DFT results

- LiGaSe₂ (lithium gallium diselenide) (P4̄m2): PBEsol lowest optical phonon frequency at Γ (imaginary shown as negative) 72.25 1/cm
- chalcopyrite zinc germanium diarsenide, under biaxial strain of +2.4% in the (110) plane: r2SCAN lowest optical phonon frequency at Γ (imaginary shown as negative) 76.92 1/cm
- B1 titanium(IV) carbide, uniaxially strained by +1% along [110]: GFN1-xTB (tight binding) lowest optical phonon frequency at Γ (imaginary shown as negative) 365.4 1/cm
- Zn₂Ba₃Sb₄ (C2/m): r2SCAN lowest optical phonon frequency at Γ (imaginary shown as negative) 49.32 1/cm
- HgBe₃Te₄ (P4̄3m), under biaxial strain of -3% in the (110) plane: LDA lowest optical phonon frequency at Γ (imaginary shown as negative) 49.73 1/cm
- AlN (aluminium nitride) (R3m), pressure: 5 GPa: PBEsol lowest optical phonon frequency at Γ (imaginary shown as negative) 136.2 1/cm, orientation-averaged phonon thermal conductivity at 300 K 234.6 W/mK, basal-plane (⊥ c) lattice thermal conductivity at T = 300 K 258.4 W/mK, mean κ_lat of the monoisotopic crystal at T = 300 K 234.9 W/mK [experiment: AlN (P63mc) at ambient pressure: thermal conductivity 180 W/(m K) (ceramic, sintered); AlN (wurtzite, P63mc) at ambient pressure: thermal conductivity 2.85 W/(cm K), or 285 W/(m K) (300 K, highest measured value)]
- hexagonal lanthanum oxysulphide (P3̄m1), under biaxial strain of +3% in the (0001) plane: r2SCAN lowest optical phonon frequency at Γ (imaginary shown as negative) 100.5 1/cm
- Mo₆Ta (R3̄m), under biaxial strain of +1% in the (0001) plane: EAM (force field) lowest optical phonon frequency at Γ (imaginary shown as negative) 135.0 1/cm
- Mo₃AlV₄ (Fmmm): HSE06 lowest optical phonon frequency at Γ (imaginary shown as negative) 143.9 1/cm
- Cd₅Mg₃S₈ (R3m): PBEsol lowest optical phonon frequency at Γ (imaginary shown as negative) 21.74 1/cm, orientation-averaged phonon thermal conductivity at 300 K 8.727 W/mK, basal-plane (⊥ c) lattice thermal conductivity at T = 300 K 10.03 W/mK, mean κ_lat of the monoisotopic crystal at T = 300 K 9.003 W/mK
- MoTiS₄ (R3m), in the ZrMoS₄ lattice: r2SCAN+D3(BJ) lowest optical phonon frequency at Γ (imaginary shown as negative) 28.17 1/cm
- In3GaN4 (Pm): PBEsol lowest optical phonon frequency at Γ (imaginary shown as negative) 83.84 1/cm
- PtTiS₄ (P3̄m1), in the TiPtSe₄ lattice: optB88-vdW lowest optical phonon frequency at Γ (imaginary shown as negative) -106.2 1/cm
- SnCu₂Au (P3m1): PBEsol lowest optical phonon frequency at Γ (imaginary shown as negative) 40.52 1/cm
- Ru₂WNbTa₂ (Cmmm), +3% strain along [001], no Poisson relaxation: PBEsol lowest optical phonon frequency at Γ (imaginary shown as negative) 95.56 1/cm
- BiSb₃STe₅ (Pm), uniaxially strained by +1.2% along [001]: SevenNet-0+D3(BJ) (machine-learned potential) lowest optical phonon frequency at Γ (imaginary shown as negative) 31.38 1/cm
- Hg₆S₅Te (P3m1): PET-OMat-S (machine-learned potential) lowest optical phonon frequency at Γ (imaginary shown as negative) 15.63 1/cm
- Hg₂BeTe₃ (P3m1): r2SCAN lowest optical phonon frequency at Γ (imaginary shown as negative) 17.99 1/cm, orientation-averaged phonon thermal conductivity at 300 K 0.738 W/mK, basal-plane (⊥ c) lattice thermal conductivity at T = 300 K 0.800 W/mK, κL along the c axis at 300 K 0.615 W/mK, mean κ_lat of the monoisotopic crystal at T = 300 K 0.741 W/mK
- Ga2Al2P3As (P3m1), on the lattice of Ga2Al2P3Sb: PET-OMAD-S (machine-learned potential) lowest optical phonon frequency at Γ (imaginary shown as negative) 54.36 1/cm
- Bi3SbS3Te3 (Pm): r2SCAN+D3(BJ) lowest optical phonon frequency at Γ (imaginary shown as negative) -54.12 1/cm
- PtMo₂Ti₃ (P4/mmm), pressure: 4 GPa: r2SCAN lowest optical phonon frequency at Γ (imaginary shown as negative) 67.66 1/cm
- ZnP₂ (zinc diphosphide) (P6₃/mmc): PBEsol lowest optical phonon frequency at Γ (imaginary shown as negative) 69.98 1/cm
- 2H-tungsten(IV) sulfide (P6₃/mmc), under biaxial strain of -1% in the (0001) plane: r2SCAN+D3(BJ) lowest optical phonon frequency at Γ (imaginary shown as negative) 26.38 1/cm, orientation-averaged phonon thermal conductivity at 300 K 147.6 W/mK, basal-plane (⊥ c) lattice thermal conductivity at T = 300 K 219.7 W/mK, κL along the c axis at 300 K 3.542 W/mK, mean κ_lat of the monoisotopic crystal at T = 300 K 208.5 W/mK [experiment: unstrained WS2 (P63/mmc): thermal conductivity 53 W/(m K) (bilayer), thermal conductivity 124 W/(m K) (in the basal plane, 295 K), thermal conductivity 2.9 W/(m K) (along c, 295 K, frequency-domain thermoreflectance)]
- MgPb4S4Se (R3m): PET-OMAD-S (machine-learned potential) lowest optical phonon frequency at Γ (imaginary shown as negative) 33.07 1/cm